Formula & Space group & System & observed & Theory & Remark & Result \\
\hline
Ag$_3$Cl$_2$F$_3$ & Cm, #8 & - & - & HSE & - & calculated E$_{gap}$ 0.00 eV \\
C$_4$H$_6$CoO$_6$ & P2$_1$/c, #14 & - & - & HSE & - & largest unsigned sphere-projected magnetic moment among cobalt sites 2.62 Bohr magnetons \\
Gd-211 (BaCuGd$_2$O$_5$) & - & - & - & r²SCAN+U & - & calculated E$_{gap}$ 2.02 eV \\
non-crystalline As$_{0.19}$Sb$_{0.33}$Te$_{0.48}$ & - & - & - & r²SCAN+rVV10 & a learned potential made the glass & mass density 5.738 g/cc; Young modulus 22.410 GPa; mean coordination number ⟨r⟩ 2.717; mean bond length 2.808 Å; formation energy relative to the pure elements 0.043 eV atom⁻¹ \\
defect chalcopyrite HgIn$_2$Se$_4$ & - & - & band gap = 1.45 eV & vdW-DF-cx & - & calculated smallest direct gap 0.47 eV \\
Cl$_6$CsLiSb & P312, #149 & - & - & r²SCAN+rVV10 & - & shortest Sb–Cl bond length 2.52 Å; shortest Li–Cl bond length 2.55 Å; shortest Cs–Cl bond length 3.42 Å \\
Cl$_6$Cs$_2$RbZr & R$\bar{3}$m, #166 & - & - & r²SCAN+rVV10 & - & saturation magnetisation μ_0M_s 0.034 T \\
Au$_2$CuPt$_3$ & P$\bar{3}$m1, #164 & - & - & GGA-PBEsol & - & lowest ω$_{opt}$(Γ) (< 0 if imaginary) 30.57 cm⁻¹ \\
H$_6$MgRb$_4$ & P4/mnc, #128 & - & - & r²SCAN & - & hole eff. mass (ab plane) 37 m_0; m$_h$* along c 2.6 m_0 \\
AgS$_2$ & Pa$\bar{3}$, #205 & - & - & r²SCAN & - & volume 19.8 Å³/atom \\
Ag$_5$Mg$_2$Pt$_{13}$ & R3m, #160 & - & - & r²SCAN & - & volume 15.6 Å³/atom \\
GeSb$_3$Zr$_2$ & P$\bar{4}$m2, #115 & - & - & DFT-LDA & - & electronic density of states near the Fermi level (within about 0.2 eV) 0.370 states/eV per atom \\
AgF$_6$Na & R$\bar{3}$, #148 & - & - & r²SCAN & - & lattice parameter along the a axis 5.075 Å; c-axis length 14.59 Å \\
BiCrNiO$_5$ & P$\bar{1}$, #2 & - & - & r²SCAN+U & - & band-gap shift per unit pressure 9.5 meV/GPa; calculated change in band gap per unit volumetric strain -0.64 eV; calculated volume deformation potential of the minimum direct band gap -0.42 eV; relative change in magnetic moment per unit volumetric strain, (dM/M)/(dV/V) 0.13; bulk modulus under hydrostatic loading 67.2 GPa \\
AlC$_2$Zr$_3$ MAX phase & - & Hg$_\text{Al}$ center, 1 in 6 & - & GGA-PBEsol & - & substitution energy E$_{sub}$ 0.18 eV \\
Ca$_2$FeGe$_4$Ir$_3$ & P$\bar{4}$m2, #115 & - & - & r²SCAN & - & net magnetic moment μ 0.00 Bohr magnetons per atom \\
BaMgO$_7$Si$_2$Sr & P2$_1$, #4 & - & - & r²SCAN & - & vibrational Helmholtz free energy at 50 K 79 meV/atom; vibrational Helmholtz free energy at 100 K 77 meV/atom; vibrational Helmholtz free energy at 200 K 67 meV/atom; vibrational Helmholtz free energy at 298 K 51 meV/atom; vibrational Helmholtz free energy at 600 K -32 meV/atom; vibrational Helmholtz free energy at 1000 K -196 meV/atom \\
Nb2Fe3Cu & P63/mmc & - & - & r²SCAN & - & interband contribution to ε$_2$ at 0.5 eV 111; interband contribution to ε$_2$ at 0.75 eV 81; interband contribution to ε$_2$ at 1 eV 60; interband contribution to ε$_2$ at 1.25 eV 46; interband contribution to ε$_2$ at 1.5 eV 38; interband contribution to ε$_2$ at 2 eV 30 \\
Ba2ZrSnO6 & I4/m & - & - & GGA-PBEsol & - & enthalpy of formation -2.87 eV atom⁻¹ \\
RbNdTe₂ & R-3m, No. 166 & - & - & r²SCAN + SOC & - & S$_{undoped}$(900 K) -114 μV/K \\
FeO$_6$OsSr$_2$ & Fm$\bar{3}$m, #225 & - & - & r²SCAN+U & - & Fe-site μ$_{spin}$ magnitude (incl. SOC) 3.94 Bohr magnetons; Os-site μ$_{spin}$ magnitude (incl. SOC) 1.18 Bohr magnetons \\
Cd3Zn2S3Se2 & Imm2 & (100) surface, 6.0 Å film & - & HSE & - & calculated E$_{gap}$ 2.39 eV \\
GaMgO$_4$Rh & Imma, #74 & - & - & r²SCAN & - & vibrational Helmholtz free energy at 50 K 75 meV/atom; vibrational Helmholtz free energy at 100 K 75 meV/atom; vibrational Helmholtz free energy at 200 K 69 meV/atom; vibrational Helmholtz free energy at 298 K 57 meV/atom; vibrational Helmholtz free energy at 600 K -15 meV/atom; vibrational Helmholtz free energy at 1000 K -165 meV/atom \\
HfPd2Au4 & C2/m & - & - & r²SCAN & - & Re(ε) at 633 nm -1.1; ε$_2$ at 633 nm 27 \\
L21 AlCo$_2$V & - & - & - & BLYP & doubtful: it includes the strain energy of another functional's geometry & enthalpy of formation -0.40 eV atom⁻¹ \\
I$_4$STl$_6$ & P4/mnc, #128 & V$_\text{Tl}^{×}$ center (site 1 of 2), 44-atom cell & - & GGA-PBEsol & doubtful & total spin magnetic moment of the cell 0.499 Bohr magnetons; largest atomic spin magnetic moment 0.101 Bohr magnetons \\
LiScS2 & R-3m & at 300 K & - & r²SCAN & - & lattice thermal conductivity 5.4 W/(m·K); isotope-pure lattice thermal conductivity (LTC) 5.4 W/(m·K); lattice thermal conductivity at a grain size of 100 nm 4.4 W/(m·K); lattice heat diffusivity 2.6 mm²/s; isochoric volumetric heat capacity 2.08 MJ/(m³ K); heat-capacity-weighted anharmonic linewidth (% of frequency) 5.4 \\
Gd3Ru2Ge3 & Cmcm & - & - & r²SCAN & - & mean Bader atomic volume of gadolinium 18.5 Å^3; mean Bader atomic volume of ruthenium 21.7 Å^3; mean Bader atomic volume of germanium 21.7 Å^3 \\
TiFe2Pt3 & Pmmm & - & - & r²SCAN & - & 450 nm reflectance 58 %; 550 nm reflectance 60 %; 633 nm reflectance 59 %; 650 nm reflectance 59 % \\
Ag$_3$SSe$_3$Ta & R3m, #160 & - & - & r²SCAN+rVV10 & - & root-mean-square displacement of silver along the c axis at 298 K 0.192 Å; root-mean-square displacement of silver perpendicular to the c axis at 298 K 0.191 Å; root-mean-square displacement of tantalum along the c axis at 298 K 0.115 Å; root-mean-square displacement of tantalum perpendicular to the c axis at 298 K 0.115 Å; root-mean-square displacement of selenium along the c axis at 298 K 0.160 Å; root-mean-square displacement of selenium perpendicular to the c axis at 298 K 0.150 Å \\
Cu$_4$Ge$_6$Zr$_3$ & I4/mmm, #139 & - & - & r²SCAN & - & ρ × λ (worst axis) 48.1 ×10⁻¹⁶ Ω m² \\
AsSbSe$_3$(010) surface & P2$_1$/c, #14 & - & - & r²SCAN+rVV10 & - & surface ionization potential (IP) 5.48 eV \\